Computed values

Experimentally, CdSe (P63mc) has a linear thermal expansion coefficient of 3.8 10⁻⁶/K (300 K). r2SCAN+rVV10 gives wurtzite cadmium selenide [P63mc, #186] a mean αL (200 K) of 2.6 10⁻⁶/K, a mean αL (300 K) of 3.2 10⁻⁶/K, a mean αL (400 K) of 3.4 10⁻⁶/K, a mean αL (500 K) of 3.5 10⁻⁶/K, a mean αL (700 K) of 3.6 10⁻⁶/K and a mean αL (1000 K) of 3.6 10⁻⁶/K.

hybrid DFT (HSE06) gives the (100) surface of Ba3SrTi4O12 [I4mm] (ending in half a plane of Ti4O8 over Ba3SrO4, from the bulk band edges) a surface electron affinity of 3.19 eV.

hybrid DFT (HSE06) predicts that the point defect V_Se in ordered Hg0.5Zn0.5Se [I-42d, #122] has an ε(2+/0) − Ev of 0.75 eV and an Ec − ε(2+/0) of 0.25 eV.

DFT (r2SCAN) predicts that RaTcF6 [R-3m] has a Vzz(F) of 9.20 ×10²¹ V/m² and an asymmetry parameter of the electric field gradient at F of 0.36.

DFT (r2SCAN) gives Cu2Ni4P6Sr3 [Immm, #71] a plasma frequency of 3.76 eV, an rms electron group velocity at EF of 4.26 ×10⁵ m/s, a figure of merit ρ0λ of 15.7 ×10⁻¹⁶ Ω m², a minimum plasma energy ħω_p of 2.90 eV, a largest principal value of ωp of 4.72 eV and a resistivity × MFP along the best axis of 10.2 ×10⁻¹⁶ Ω m².

r2SCAN+rVV10 with HSE06 band edges predicts that Ge-site Sm in beta-germanium(IV) sulfide (4e site, x = 0.17, y = 0.69, z = 0.78, in the growth limit that most favours the defect) has a formation energy ΔEf with the Fermi level at the center of the bandgap of 2.13 eV.

hybrid DFT (HSE06) predicts that silver aluminate (AgAlO2) [P63/mmc, #194] (+1% strain applied along the [0001] axis) has a computed Eg^dir of 3.925 eV.

DFT (r2SCAN) predicts that As3UY2 [I4/mmm, #139] has a U magnetic moment of 2.32 Bohr magnetons.

DFT (PBEsol) predicts that BiBr5IInK2 [P1, #1] has a B0 of 15 GPa.

r2SCAN with spin–orbit coupling predicts that electrons in NdBi2O4I [P4/mmm] has a S at carrier concentration 1e+18 cm⁻³ and T = 300 K of -334 μV/K, a S at carrier concentration 1e+19 cm⁻³ and T = 300 K of -153 μV/K and a S at carrier concentration 1e+20 cm⁻³ and T = 300 K of -43 μV/K.

DFT (r2SCAN) gives Cu3(AsF6)F6 [Im-3m] a magnetic moment per atom of 0.00 μB per atom.

hybrid DFT (HSE06) gives AsCuSr(11-20) [P63/mmc, #194] (slab thickness = 4.2 Å) a computed band gap of 1.55 eV.

DFT (r2SCAN) predicts that In4Sr3 [Immm, #71] has an elastic tensor component C44 of 30.7 GPa, an elastic tensor component C55 of 17.3 GPa and an elastic tensor component C66 of 29.4 GPa.

In the lab, MgTe (P63mc) shows a volume of 33.00 Å³/atom (diffraction). r2SCAN+D4 gives magnesium telluride (MgTe) [R-3m, #166] a V/N of 33.4 A^3/atom.

r2SCAN+rVV10 gives I-4 Ni3P(101) on Fm-3m Cu(111), fit 2 a work of interfacial separation of 3.22 J m⁻², a shortest nearest-neighbor distance across the interface of 2.25 Å and a Φ(film) − Φ(substrate) of 0.104 eV.

r2SCAN+rVV10 gives Ca5MgSe6 [C2/m] (remark: without LO-TO splitting) a highest phonon wavenumber at q = 0 (without LO–TO splitting) of 269 cm-1.

r2SCAN+rVV10 predicts that La2In3Bi3 [Pmmm] has an unscreened Drude plasma frequency ħω_p of 5.31 eV, a smallest eigenvalue of the unscreened plasma frequency tensor of 3.74 eV, a first (lowest) plasmon energy of 11.32 eV, a −ε′/ε″ (633 nm) of 0.72, a total solar absorptance of an opaque surface of 28 % and a daylight transmittance of a 10 nm film of 25 %.

PBE0 predicts that the Na_Mg–Ti_Mg complex in rock-salt magnesium oxide has an ε(+/0) − Ev of 3.89 eV and an ε(0/−) − Ev of 5.76 eV.

DFT (r2SCAN) predicts that Ba2O5W [Pnma, #62] (T/K = 300) has a v_median of heat carriers along the axis of largest κ of 1.7 km/s and a median phonon lifetime (heat-carrying modes, κ_max direction) of 2.2 ps.

r2SCAN, against HSE06's band edges predicts that the point defect Zn_i in Ag2CdSnTe4 [I-42m, #121] has a min(ET − EV, EC − ET) for the deepest defect level of 0.04 eV.

DFT (r2SCAN) gives Ga2In3Zn9 [Immm, #71] a plasma frequency of 8.48 eV, an rms electron group velocity at EF of 11.9 ×10⁵ m/s, a figure of merit ρ0λ of 8.54 ×10⁻¹⁶ Ω m², a minimum plasma energy ħω_p of 7.67 eV, a largest principal value of ωp of 9.03 eV and a resistivity × MFP along the best axis of 7.80 ×10⁻¹⁶ Ω m².

DFT (r2SCAN) predicts that KGa(SeO3)2 [Pnma] has a Vzz(K) of 1.52 ×10²¹ V/m², an asymmetry parameter of the electric field gradient at K of 0.05, an absolute value of the nuclear quadrupole coupling constant of potassium of 2.22 MHz, a highest ν_NQR(K) of 1.11 MHz, a Vzz(Ga) of -1.40 ×10²¹ V/m² and an asymmetry parameter of the electric field gradient at Ga of 0.37.

HSE06 with spin–orbit coupling gives ordered Mg2Sn0.5Ge0.5 [R-3m, #166] an undoped Seebeck coefficient at 300 K of -51 μV/K, an undoped Seebeck coefficient at 600 K of -71 μV/K and an undoped Seebeck coefficient at 900 K of -83 μV/K.

r2SCAN shifted to the HSE06 gap predicts that Ru2HfSi [Fm-3m] has a refractive index extrapolated to infinite wavelength of 4.70, a clamped-ion dielectric permittivity ε(∞) of 22.1, a refractive index at 589 nm of 5.41, a direct absorption onset at α = 1 μm⁻¹ of 0.91 eV, a computed absorption onset relative to the band gap of 0.07 eV and a direct absorption onset at α = 10 μm⁻¹ of 1.71 eV.

DFT (r2SCAN) gives Fe8VZr3 [R3m, #160] a plasma frequency of 2.76 eV, an rms electron group velocity at EF of 2.28 ×10⁵ m/s, a figure of merit ρ0λ of 17.6 ×10⁻¹⁶ Ω m², a minimum plasma energy ħω_p of 2.48 eV, a largest principal value of ωp of 2.89 eV and a resistivity × MFP along the best axis of 16.0 ×10⁻¹⁶ Ω m².

DFT (r2SCAN) predicts that Au3Ga4La2Rh [P-4m2, #115] has a mean Bader effective charge QB of La of 1.65 e, a mean Bader effective charge QB of Rh of -0.77 e, a mean Bader effective charge QB of Au of -1.24 e and a mean Bader effective charge QB of Ga of 0.29 e.

DD-RSH-CAM gives the point defect V_Al in C54 Al2Ru an ε(0/−) − Ev of 0.00 eV, an Ec − ε(0/−) of 0.36 eV, an ε(−/2−) − Ev of 0.00 eV, an Ec − ε(−/2−) of 0.36 eV, an ε(2−/3−) − Ev of 0.02 eV and an Ec − ε(2−/3−) of 0.35 eV.

DFT (r2SCAN) gives Fr3OI [Pm-3m] a modulus of rigidity (G) of 9 GPa and a modulus of elasticity of 23 GPa.

DFT (r2SCAN) gives Al12Fe [Im-3, #204] a largest atomic magnetic moment of 1.53 Bohr magnetons, a magnetization of 0.00 T, a magnitude of the spin polarization at the Fermi level of 0.00 % and an energy of the lowest non-ferromagnetic order relative to the ferromagnetic state of -46 meV per magnetic atom.

DFT (r2SCAN) gives CrNdOS2 [C2/m, #12] a modulus of rigidity (G) of 63.3 GPa, a modulus of elasticity of 161 GPa, a Poisson's ratio σ of 0.27, a mass per unit volume of 5.44 g/cm3, a bulk modulus B of 115 GPa and an elastic anisotropy index Aᵁ of 0.07.

r2SCAN+rVV10 with HSE06 band edges predicts that trigonal SnS2 (0001) deposited on rhombohedral LaCuO2 (01-12) has a valence-band offset (film minus the substrate) of -0.73 eV and a conduction-band offset (film minus the substrate) of -2.27 eV.

HSE06 with spin–orbit coupling gives mobile electrons in BaLa2O4 [Fd-3m, #227] a maximum PF/τ at 300 K with a Seebeck coefficient of at least 100 μV/K in magnitude of 2.8 ×10¹⁰ W/(m K² s) and a maximum PF/τ at 600 K with a Seebeck coefficient of at least 100 μV/K in magnitude of 12 ×10¹⁰ W/(m K² s).